Simulation summary

Formula & Symmetry & System & Method & Result & observed \\
\hline
beta-cristobalite O$_2$Si & I$\bar{4}$2d & +2% uniaxial strain along [001], other dimensions held & GW (G0W0@PBE) & calculated smallest valence-to-conduction band gap at the same k-point 8.839 eV & unstrained O2Si (P42/mnm): optical gap 8.75 eV (single crystal, 290 K, optical absorption threshold) \\
Rb2HgCdBr6 & Fm-3m & - & r2SCAN+rVV10 & electron density-of-states effective mass 0.14 m₀; electron effective mass in the lightest direction 0.14 m₀; largest principal value of the conduction-band effective mass tensor 0.14 m₀; energy separation to the next conduction band at the CBM 4.47 eV; hole density-of-states effective mass 3.59 m₀; m$_h$* along the lightest direction 0.59 m₀ & - \\
Al$_6$Fe$_4$Ga$_2$Gd & Immm & transition: Curie & the spins' linear response (PBE+U, then classical Monte Carlo) & T$_C$ from linear-response J$_{ij}$ 244 K & - \\
H$_4$Na$_2$Pt & I4/mmm & +2% biaxial strain in the (001) plane, other dimensions held & DFT-PBEsol & average nearest-neighbor distance 1.897 angstrom; d$_{min}$(Na–first shell) 2.513 angstrom; maximum distance from Na to its first-shell neighbors 2.513 angstrom & - \\